DFT results

CrMnO5 (space group No. 15) / r²SCAN+U / net moment: 0.43 μB/atom
Hf2PPa6U (space group No. 187) / the learned potential PET-OMATPES, at its own relaxed structure and not DFT's / volume in a learned potential, at its own relaxed structure: 23.45 Å³ per atom / formation energy in a learned potential, at its own relaxed structures: -0.174 eV per atom / energy above rivals in a learned potential, at its own relaxed structures: 150 meV per atom
Ni4ScZn3 (space group No. 123) / DFT (PBE) / energy of formation: -0.32 eV/atom
HNi9 (space group No. 119) / r2SCAN meta-GGA / largest atomic moment: 0.84 μB / magnetisation: 0.74 T / size of the spin polarisation at Fermi level: 77 % / lead of parallel spins over the best other order: 13 meV per magnetic atom
CsTaSe3 (space group Cmc21) / r2SCAN meta-GGA / volume: 31.9 Å³/atom
W5Ti3 (space group R32) / DFT (PBEsol) / lowest optical phonon at the zone centre (negative if imaginary): 92.62 cm⁻¹ / resistivity from phonons at 300 K (in the basal plane): 137.6 μΩ cm / resistivity from phonons at 300 K (along c): 140.1 μΩ cm / electron-phonon coupling constant λ: 0.623 / electrons' mean free path at 300 K: 1.535 nm
cassiterite (tin(IV) oxide), ε_biax = -1% in the (001) plane / HSE06+D3(BJ) / computed smallest direct gap: 2.862 eV; vs observed: unstrained SnO2 (P42/mnm): band gap = 3.6 eV (300 K, optical)
PdTi (space group No. 123), using the PdCd cell parameters / AM05 (remark: doubtful) / largest spin moment on one atom: 0.000 μB
defect chalcopyrite Al2HgS4 / r2SCAN meta-GGA / energy of formation: -0.99 eV/atom
Nb-doped MoTe2 (10^18.5 cm⁻³) grown at 650 °C with an anion share of 0.3 / VASP (PBEsol) (remark: in holes, at the solubility limit) / log10 of the doping limit per cm³: 21.05
O6Sr2TaV (space group No. 127) / r²SCAN+U / density: 6.72 g/cm³ / energy above competing phases: 14 meV/atom
Lu2RuZn (space group No. 123) / r2SCAN meta-GGA / density: 10.96 g/cm³ / energy above competing phases: -19 meV/atom / cohesive energy: 4.60 eV/atom / states at Fermi level: 0.56 per eV per atom
AuGeLa (space group No. 109) / the RPA on formation and cohesion (on PBEsol's orbitals) / formation energy by the RPA: -0.83 eV per atom
ZnTe (space group F-43m), at 1.5 GPa / DFT (PBEsol) / lattice constant a: 6.012 Å / density: 5.898 g/cm³ / mean distance to the nearest neighbour: 2.603 Å / shortest distance from Zn to its first shell of neighbours: 2.603 Å / longest distance from Zn to its first shell of neighbours: 2.603 Å / change in volume: -2.568 %; vs observed: ZnTe (zinc blende, F-43m) at ambient pressure: density = 5.54 g/cm³; ZnTe (zincblende, F-43m) at ambient pressure: a = 6.101 Å (298 K)
Al3Cu (space group No. 139) / DFT-LDA / density of states within about 0.2 eV of the Fermi level: 0.338 states/eV per atom / mean Fermi velocity: 12.42 10⁵ m/s
Pd3Se5Cl (space group P-1) / HSE06 hybrid DFT / computed band gap: 1.28 eV